Values from experiment

LaBMoO6 (P21/c, Z = 8, 173 K, diffraction) | measured | cell volume 924.2 Å³, or 12.84 Å³ per atom